First-principles data

crystal	space group	case	theory	remark	result	experimental value
La8CuSn2	C2/m	-	r²SCAN	-	magnetic moment 0.00 μB per atom	-
SrCo2Al3	Cmcm	-	r²SCAN	-	formation energy -0.32 eV per atom	-
C17H10Br2F2N6	P21/m	-	r2SCAN+rVV10	-	nearest neighbours (C–H) 1.08 Å; nearest neighbours (N–N) 1.29 Å; nearest neighbours (C–F) 1.33 Å; nearest neighbours (C–N) 1.36 Å; nearest neighbours (C–C) 1.38 Å; nearest neighbours (C–Br) 1.90 Å	-
RbBaNbS4	P21/m	-	HSE	-	theoretical band gap 3.17 eV	-
Nb2Cr4C3	Amm2	-	r²SCAN	-	largest atomic moment 2.72 μB; magnetisation 0.00 T; size of the spin polarisation at Fermi level 0.00 %	-
Zn5TeSe4	I-4m2	Te on Zn's site, site 4e at 0 0 0.19	r2SCAN with HSE06 band edges	further charges may be stable	zero phonon line (electron capture at charge +1) 1.38 eV; relaxation energy (electron capture at charge +1) 0.45 eV; mean phonon energy (electron capture at charge +1) 18 meV; classical barrier to nonradiative capture (electron capture at charge +1) 0.49 eV; emission peak if radiative (electron capture at charge +1) 0.94 eV; emission width at 300 K (electron capture at charge +1) 0.37 eV	-
CsBrF6	R-3	-	r²SCAN	-	formation energy -1.59 eV per atom	-
DySe2	P4/nmm	-	r²SCAN	-	states at the Fermi level 0.13 per eV per atom	-
Heusler Co2FeIn	Fm-3m	-	LDA	-	elastic Debye temperature 384.4 K	-
LaCo2Si4	Pnma	-	r²SCAN	-	permittivity at 633 nm (ε1) 11; permittivity at 633 nm (ε2) 24	-
La3MgCo8	P3m1	-	r²SCAN	-	states at the Fermi level 0.64 per eV per atom	-
Cd2MnSe3	Cc	-	HSE	-	theoretical least direct gap 2.04 eV	-
IrAt3	C2/m	-	r2SCAN+rVV10	-	formation energy 0.00 eV per atom	-
mcbirneyite (Cu3V2O8)	-	element: Cu	PBEsol+U+V (U and V by linear response)	-	band gap by PBEsol+U+V 2.93 eV	band gap 2.18 eV (powder, diffuse reflectance)
CsTa3O6(SeO3)2	P-3m1	interstitial H atom, in the growth that favours it most	r2SCAN with HSE06 band edges	further charges may be stable	formation energy with Fermi level in mid gap -0.13 eV	-
CsBa2Ir	Cmcm	start: r²SCAN	G0W0 from r2SCAN	-	lifetime of electrons at 2 eV by G0W0 2.2 fs; inelastic mean free path of electrons at 2 eV by G0W0 0.5 nm; lifetime of holes at 2 eV by G0W0 4.6 fs; inelastic mean free path of holes at 2 eV by G0W0 0.4 nm; inelastic mean free path of electrons at 5 eV by G0W0 0.2 nm	-
AgScMoO5	Cmce	-	r²SCAN	-	density 4.01 g/cm³; energy above competing phases 21 meV/atom; cohesive energy 5.65 eV/atom	-
La4CoTe	C2/c	-	r²SCAN	-	theoretical band gap 0.00 eV	-
Sc4Pd3Ga16	P4/mmm	-	r²SCAN	-	resistivity times mean free path along worst axis 42.5 ×10⁻¹⁶ Ω m²	-
Zr5Sb3As	P63/mcm	-	PBEsol + SOC	-	superconducting gap 0.31 meV; gap spread 43 %; London penetration depth 81 nm; coherence length 140 nm; Sommerfeld coefficient with phonon enhancement 22 mJ/(K² mol of formula units); states of both spins at Fermi level 0.65 per eV per atom	-
β-MoSi2	P6222	(10-11) surface, ending in Si over MoSi and, on the other side, ending in 2 Si over Si	r²SCAN	-	mean surface energy 2.14 J/m²; mean tensile surface stress averaged over directions 2.6 N/m	-
ZnInGaTeS3	P1	conduction electrons	r2SCAN + SOC	-	highest power factor over relaxation time (with a coefficient of at least 100 microvolt per K, 300 K) 1.9 ×10¹⁰ W/(m K² s); highest power factor over relaxation time (with a coefficient of at least 100 microvolt per K, 600 K) 6.8 ×10¹⁰ W/(m K² s); highest power factor over relaxation time (with a coefficient of at least 100 microvolt per K, 900 K) 18 ×10¹⁰ W/(m K² s)	-
SrVO3	P21/m	-	r2SCAN+U	-	isochoric specific heat at 298 K 0.518 J/(g K)	-
TlAlGeS3	P21/m	Si on Al's site	r2SCAN with HSE06 band edges	-	transition level above valence band (+1/0) 0.88 eV; transition level below conduction band (+1/0) 0.23 eV; transition level above valence band (0/-1) 0.89 eV; transition level below conduction band (0/-1) 0.23 eV	-
MgZrAuAg	F-43m	-	GGA-PBEsol	without LO-TO splitting	highest zone-center phonon 241 cm⁻¹	-
Nb2VS4	Pmmn	-	r2SCAN+rVV10	-	shear modulus 76 GPa; Young's modulus 184 GPa	-
In2ZrBr6	R-3	-	r2SCAN+rVV10	-	electron effective mass 1.81 electron masses	-
C32H30Cl4N4O4	P-1	-	r2SCAN+rVV10	-	hole mass (at 7° from [1−10]) 1.6 m_e; hole mass (at 10° from [110]) 2.8 m_e	-
Ru2SiS4	Fd-3m	-	r²SCAN	-	magnetic moment 0.00 μB per atom	-
Ge/GaAs heterojunction, (110) orientation, at the in-plane lattice constant of ZnSe	-	-	HSE06 + SOC	this method failed a lab check: barrier for electrons	electron barrier from the first layer into the second 0.015 eV	the interface of Ge with GaAs: conduction band offset 0.27 eV (in size)
CdGa2SnAs4	I-42m	-	r2SCAN + SOC	The undoped crystal's own electrons and holes change the coefficient by 10 μV/K or more up to 10¹⁹ per cm³ at 600 K and up to 10¹⁹ at 900 K, and the second set's often at heavier doping and lower temperature too. Those values, of which some even have their sign reversed, hang on the gap, and on giving electrons and holes the same relaxation time. r2SCAN usually makes a gap too narrow. HSE06 gives these bands a gap of 0.57 eV	undoped conductivity over relaxation time (300 K) 0.016 ×10¹⁸ per Ω m s; undoped conductivity over relaxation time (600 K) 0.29 ×10¹⁸ per Ω m s; undoped conductivity over relaxation time (900 K) 0.91 ×10¹⁸ per Ω m s	-
Rh5Cu	Cm	-	r²SCAN	-	formation energy 0.07 eV per atom	-